DFT results

NH4In4I5 (space group P-4)
functional: DFT-r2SCAN
shear modulus G: 5 GPa
Young's modulus E: 14 GPa

YAlS3 (space group Pnma)
functional: DFT-r2SCAN
shear modulus G: 43.7 GPa
Young's modulus E: 113 GPa
Poisson's ratio: 0.29
ρ_calc: 3.66 g cm⁻³
bulk modulus under hydrostatic loading: 90.0 GPa
AU: 0.23

Fe2OF3 (space group Imma)
functional: r²SCAN+U
shear modulus G: 46.8 GPa
Young's modulus E: 126 GPa
Poisson's ratio: 0.34
ρ_calc: 4.41 g cm⁻³
bulk modulus under hydrostatic loading: 131 GPa
AU: 1.3

Ru2MnSn (space group Fm-3m)
functional: DFT-r2SCAN
shear modulus G: 109 GPa
Young's modulus E: 277 GPa
Poisson's ratio: 0.27
ρ_calc: 10.4 g cm⁻³
bulk modulus under hydrostatic loading: 204 GPa
AU: 0.25

Ta6MoPd (space group I4/mmm)
functional: DFT-r2SCAN
shear modulus G: 84.8 GPa
Young's modulus E: 225 GPa
Poisson's ratio: 0.33
ρ_calc: 15.5 g cm⁻³
bulk modulus under hydrostatic loading: 219 GPa
AU: 0.27

YB2C2 (space group Pbam)
functional: DFT-PBEsol
shear modulus G: 148 GPa
Young's modulus E: 351 GPa
experiment: YB2C2 (P4/mbm): shear modulus 87 GPa (polycrystal), Young's modulus 207 GPa (polycrystal)

CaMgSn2 (space group P4/mmm)
functional: DFT-r2SCAN
shear modulus G: 22.4 GPa
Young's modulus E: 57.8 GPa
Poisson's ratio: 0.29
ρ_calc: 4.95 g cm⁻³
bulk modulus under hydrostatic loading: 46.1 GPa
AU: 0.26

cubic perovskite RbNiF3
functional: r²SCAN+U
shear modulus G: 47.4 GPa
Young's modulus E: 120 GPa
Poisson's ratio: 0.26
ρ_calc: 4.92 g cm⁻³
bulk modulus under hydrostatic loading: 84.7 GPa
AU: 0.02
experiment: RbNiF3 (6H, P63/mmc): density 4.74 g/cm³ (powder, X-ray density, X-ray diffraction)

In2SeS2 (space group I41md)
functional: r²SCAN+rVV10
shear modulus G: 12.4 GPa
Young's modulus E: 31.0 GPa
Poisson's ratio: 0.25
ρ_calc: 4.10 g cm⁻³
bulk modulus under hydrostatic loading: 20.4 GPa
AU: 0.77

ZrAsS (space group Immm)
functional: DFT-r2SCAN
shear modulus G: 70.2 GPa
Young's modulus E: 173 GPa
Poisson's ratio: 0.23
ρ_calc: 5.67 g cm⁻³
bulk modulus under hydrostatic loading: 106 GPa
AU: 0.42

Ta2Nb2BiSe (space group Pmma)
functional: DFT-r2SCAN
shear modulus G: 25 GPa
Young's modulus E: 66 GPa

MgB2C (space group Amm2)
functional: DFT-r2SCAN
shear modulus G: 116 GPa
Young's modulus E: 280 GPa

Y8GaSb3Te4 (space group R-3m)
functional: r²SCAN+rVV10
shear modulus G: 39.4 GPa
Young's modulus E: 97.9 GPa
Poisson's ratio: 0.24
ρ_calc: 5.92 g cm⁻³
bulk modulus under hydrostatic loading: 63.5 GPa
AU: 1.0

SrBi2Cu2O4Te2 (space group I4/mmm)
functional: r²SCAN+rVV10
shear modulus G: 24.8 GPa
Young's modulus E: 62.6 GPa
Poisson's ratio: 0.26
ρ_calc: 7.35 g cm⁻³
bulk modulus under hydrostatic loading: 36.4 GPa
AU: 1.4

Y8C3N (space group R-3m)
functional: DFT-r2SCAN
shear modulus G: 33 GPa
Young's modulus E: 84 GPa

Nb12MnIr3 (space group Fm-3)
functional: DFT-r2SCAN
shear modulus G: 102 GPa
Young's modulus E: 263 GPa